When GaN(111)B [F-43m] on top of SiC(111)A [F-43m], fit 4 is calculated with DFT-HSE06 (remark: not checked against measurements), the valence band step from SiC to GaN is -1.43 eV and the conduction band step from SiC to GaN is -0.63 eV. Experimentally, the interface of SiC with GaN has a valence band offset of 1.02 eV (in size, on 6H-SiC, type-II) and a conduction band offset of 0.62 eV (in size, on 6H-SiC, type-II).

When the (110) surface plane of orthorhombic SrCoAsO5H (space group P212121, no. 19) (O termination above O, Sr and AsO2) is calculated with r2SCAN+U, the outward displacement of the outermost O atoms relative to the slab centre is -0.03 Å.

When Sr2Pt3Si5 (space group Ibam) is calculated with DFT-r2SCAN, the enthalpy of formation is -0.8 eV per atom.

We ran DFT-r2SCAN on tetragonal BiMgSc2 (space group P4/mmm, no. 123) and found that its bandgap calculated with spin–orbit coupling (SOC) is 0.00 eV.

We ran r2SCAN with HSE06 band edges on a Se-on-As substitution in monoclinic CoAs2 (Wyckoff 4e, x = 0.35, y = 0.63, z = 0.13) and found that its (+/0) thermodynamic transition level above the valence band edge is 0.27 eV and its (+/0) thermodynamic transition level below the conduction band edge is 0.01 eV.

We ran DFT-HSE06 on perovskite CrTlO3 and found that its largest sphere-integrated Cr moment magnitude is 2.45 Bohr magnetons. Experimentally, CrTlO3 (Pnma) has an ordered moment of 2.46 μB (for Cr, 1.5 K, neutron powder diffraction).

We ran r2SCAN+U on monoclinic Nb4Mn2Bi4Sr4O23 (space group C2/m, no. 12) and found that its EFG tensor eigenvalue Vzz for Nb is -2.73 ×10²¹ V/m², its EFG asymmetry parameter η at the Nb site is 0.92, its magnitude of e²qQ/h at the Nb site is 21.2 MHz and its position of the highest-frequency peak in the niobium NQR spectrum is 3.27 MHz.

When C12H12S4 (space group C2/m) (at 4.5 GPa) is calculated with rVV10, the volume is 9 Å^3/atom.

We ran r2SCAN with HSE06 band edges on H at an interstitial site in rhombohedral RhF3 (space group R-3c, no. 167) and found that its (+/0) thermodynamic transition level above the valence band edge is 2.06 eV and its (+/0) thermodynamic transition level below the conduction band edge is 1.08 eV.

We ran DFT-r2SCAN on rhombohedral PdIr2Cr (space group R-3m, no. 166) and found that its density of states at the Fermi level is 0.84 per eV per atom.

When orthorhombic Bi2Pb2RbCs (space group Imm2, no. 44) is calculated with r2SCAN+rVV10, the volume is 40 Å^3/atom.

We ran DFT-r2SCAN on tetragonal Bi4Ni4Zr3 (space group I-42m, no. 121) and found that its static dielectric constant is 24.

We ran BEEF-vdW on tetragonal Pd2Ni5Mn (space group I4/mmm, no. 139) and found that its magnetic moment is 0.8 Bohr magnetons per atom.

When Ta2W3Mo4 (space group P-3m1) is calculated with PBEsol+SOC, the density of states within about 0.2 eV of the Fermi energy is 0.438 states/eV per atom.

When monoclinic C3H4F3NO (space group P21/c, no. 14) is calculated with r2SCAN+rVV10 shifted to the HSE06 gap, the E_onset (direct absorption, α = 1/μm) is 6.74 eV, the calculated E_onset − Eg is 0.00 eV, the E_onset (direct absorption, α = 10/μm) is 6.77 eV, the direct optical absorption coefficient α at λ = 589 nm is 0.00 per μm and the theoretical maximum power conversion efficiency of a 0.5 μm thick solar cell from direct absorption is 0.0 %.

We ran r2SCAN+rVV10 on rhombohedral MgTl4Cl6 (space group R-3c, no. 167) and found that its hull distance is 18 meV per atom, its cohesive energy per atom is 3.22 eV per atom, its mass per unit volume is 5.59 g/cm³ and its formation energy E_f calculated with spin–orbit coupling (SOC) is -1.419 eV per atom.

When triclinic CuSb6O16S2 (space group P-1, no. 2) is calculated with r2SCAN+rVV10, the copper 3d occupation number per atom is 9.2, the VBM-referenced center of mass of the occupied Cu 3d partial DOS is -2.19 eV, the antimony 5s occupation number per atom is 1.6, the VBM-referenced center of mass of the occupied Sb 5s partial DOS is -5.91 eV, the antimony 5p occupation number per atom is 1.5 and the VBM-referenced center of mass of the occupied Sb 5p partial DOS is -3.76 eV.

When In2GaN3 (space group P-3m1) (-0.75% uniaxial strain along [0001]) is calculated with PBEsol0, the calculated VBM–CBM gap is 2.1 eV.

We ran r2SCAN+SOC on monoclinic La6P4TeSe (space group C2/m, no. 12) and found that its enthalpy of formation is -2.0 eV per atom.

We ran MACE-MPA-0 (machine-learned potential) on rhombohedral GaIn3Sb4 (space group R-3m, no. 166) and found that its frequency of the lowest Γ-point optical mode (negative values denote imaginary frequencies) is 41.04 cm^-1.

When antifluorite Li2Te (space group Fm-3m) is calculated with DFT-r2SCAN, the hull distance is 0.0 meV per atom, the cohesive energy per atom is 3.00 eV per atom, the mass per unit volume is 3.40 g/cm³ and the formation energy E_f calculated with spin–orbit coupling (SOC) is -1.188 eV per atom. Experiment gives it a cohesive energy of 2.97 eV per atom (heats of formation), a density of 3.39 g/cm³ (fluorite, X-ray) and a formation enthalpy of -85 kcal/mol (298 K).

When amorphous Si91Ca9 oxynitride with 29% N is calculated with r2SCAN+rVV10 (remark: a learned potential made the glass), the cv (harmonic, 100 K) is 0.233 J/g·K, the cv (harmonic, 150 K) is 0.384 J/g·K, the cv (harmonic, 200 K) is 0.513 J/g·K, the cv (harmonic, 250 K) is 0.623 J/g·K, the cv (harmonic, 300 K) is 0.716 J/g·K and the cv (harmonic, 400 K) is 0.857 J/g·K.

When n-type carriers in hexagonal NiMoP2 (space group P63/mmc, no. 194) is calculated with HSE06 + spin-orbit coupling, the Seebeck coefficient (1e+18 cm⁻³ doping, 600 K) is -1 uV/K and the Seebeck coefficient (1e+19 cm⁻³ doping, 600 K) is -1 uV/K.

When hexagonal CdBaPH (space group P63mc, no. 186) is calculated with DFT (LDA), the calculated Eg^dir is 1.190 eV.